Simulation summary

r2SCAN+U shifted to the HSE06 gap gives BaSr2Fe2O6 in I4/mmm a refractive index at 589 nm (across c) of 2.13 and a refractive index at 589 nm (along c) of 2.08.

r²SCAN predicts that half-Heusler LiCdAs in F-43m (at 300 K) has a median free path (heat carriers) of 200 nm, a median speed (heat carriers) of 2.4 km/s and a median lifetime (heat carriers) of 67 ps.

r²SCAN predicts that Ni2Cu3Ga8 in Cmmm has a plasma frequency of 7.19 eV, a rms Fermi velocity of 10.3 ×10⁵ m/s, a resistivity times mean free path of 9.99 ×10⁻¹⁶ Ω m², a lowest plasma frequency of 6.91 eV, a highest plasma frequency of 7.52 eV and a resistivity times mean free path along best axis of 9.23 ×10⁻¹⁶ Ω m².

r2SCAN+U gives MgCrAs2O7 in P21/c a quadrupole coupling size (Cr) of 11.7 MHz and a highest NQR line (Cr) of 6.36 MHz.

HSE predicts that RhTiRuSe4 in Cm has a calculated gap of one spin of 0.42 eV.

r²SCAN gives the (110) surface of MgSc5N6 in C2/m (ending in half a plane of Sc over N, Sc, N and Sc) an outer atoms move out from slab middle (Sc) of -0.05 Å.

HSE predicts that Cs3Sm3ZrS8 in R-3m (remark: 4f levels left out) has a calculated band gap of 2.65 eV.

r²SCAN gives the (110) surface plane of Gd2HfO5 in Cmcm (terminated by 3 O over Hf) a filled surface states above valence top of 0.24 eV and a tensile surface stress averaged over directions of 1.1 N/m.

r2SCAN+rVV10 gives TlAg2CdCl8 in P2/m a distance to the next valence band of its spin of 0.04 eV.

r²SCAN gives Sc3Ga2 in P4/mbm a unscreened plasma energy of free electrons of 2.34 eV, a least unscreened plasma energy over polarisations of 1.87 eV, a lowest plasmon of 14.09 eV, a plasmonic quality −ε1/ε2 at 633 nm of 0.53, a sunlight absorbed by an opaque piece of 44 % and a daylight through a 10 nm film of 43 %.

r²SCAN predicts that mullite-type Bi2Al4O9 has a magnetic moment of 0.00 μB/atom.

r²SCAN gives Ca2ZnPN in P21/m an electron Frohlich coupling of 1.23, an electron polaron binding of 59 meV, an electron polaron mass of 1.1 m_e, a hole Frohlich coupling of 0.922, a hole polaron binding of 44 meV and a hole polaron mass of 0.42 m_e.

r²SCAN predicts that Pd5GaSi in P4/mmm has an interband ε2 (3 eV) of 10 and an interband ε2 (5 eV) of 5.1.

r2SCAN+rVV10 gives BaSrPt2As2 in P-3m1 a nearest neighbours (Pt–As) of 2.47 Å, a nearest neighbours (Sr–Pt) of 3.30 Å and a nearest neighbours (Ba–As) of 3.43 Å.

r2SCAN+rVV10 predicts that (C6H4S4)(C6O2I4) in P-1 has an energy above hull of 385 meV/atom, a cohesive energy of 4.69 eV/atom, a density of 3.12 g/cm³ and a formation energy with spin-orbit coupling of 0.141 eV/atom.

r2SCAN+U+rVV10 shifted to the HSE06 gap gives Ni5CoBr12 in C2/m a refractive index at long wavelengths of 2.07, an electronic permittivity of 4.30, a refractive index at 589 nm of 2.15, a birefringence at long wavelengths of 0.073, a birefringence at 589 nm of 0.084 and a Abbe number of 19.

PET-OMat-S (machine-learned potential) gives Pt2B in P63/mmc a lowest optical phonon at the zone centre (negative if imaginary) of 21.39 cm⁻¹.

r2SCAN+rVV10 predicts that CeBr2Cl2 in P2/c has an elastic constant (C11) of 14.8 GPa, an elastic constant (C12) of 7.2 GPa, an elastic constant (C13) of 6.8 GPa, an elastic constant (C22) of 13.9 GPa, an elastic constant (C23) of 6.4 GPa and an elastic constant (C33) of 24.1 GPa.

r2SCAN with spin–orbit coupling predicts that electrons in MoZn7 in Fm-3m (remark: The undoped crystal's own electrons and holes change the coefficient by 10 μV/K or more up to 10²¹ per cm³ at 300 K, up to 10²¹ at 600 K and up to 10²¹ at 900 K, and the second set's often at heavier doping and lower temperature too. Those values, of which some even have their sign reversed, hang on the overlap, and on giving electrons and holes the same relaxation time. HSE06 gives these bands no gap) has a Seebeck coefficient at 600 K (doping 1e+18 per cm³) of 4 μV/K, a Seebeck coefficient at 600 K (doping 1e+19 per cm³) of 4 μV/K, a Seebeck coefficient at 600 K (doping 1e+20 per cm³) of 4 μV/K and a Seebeck coefficient at 600 K (doping 1e+21 per cm³) of 4 μV/K.

r2SCAN+rVV10 shifted to the HSE06 gap predicts that BaSb2P in C2/m has a calculated onset above band gap of 0.92 eV, an onset of direct absorption at 10 per μm of 1.34 eV, a direct absorption at 589 nm of 40 per μm and an efficiency of an ideal solar cell 0.5 μm thick by direct absorption of 2.0 %.

GGA-PBEsol gives SrCa3Au4As4 in C2/m an elastic Debye temperature of 239.1 K.

r2SCAN+rVV10 gives Na2ScGaI6 in R3 a field gradient Vzz (Sc) of -0.025 ×10²¹ V/m², a field gradient's asymmetry (Sc) of 0.00, a quadrupole coupling size (Sc) of 0.134 MHz, a highest NQR line (Sc) of 0.029 MHz, a field gradient Vzz (Ga) of 0.021 ×10²¹ V/m² and a field gradient's asymmetry (Ga) of 0.00.

r²SCAN predicts that L12 FePt3 ((001)-plane biaxial strain: +0.8%) (remark: not the ground state) has a magnetic moment of 1.25 μB/atom. Measurements on unstrained Fe0.25Pt0.75 (alloy, Fm-3m) find a saturation moment per atom of 0.94 μB (4.2 K, magnetization).

GGA-PBEsol predicts that BiAl2BO6 in C2 has an electron effective mass of 0.84 m_e.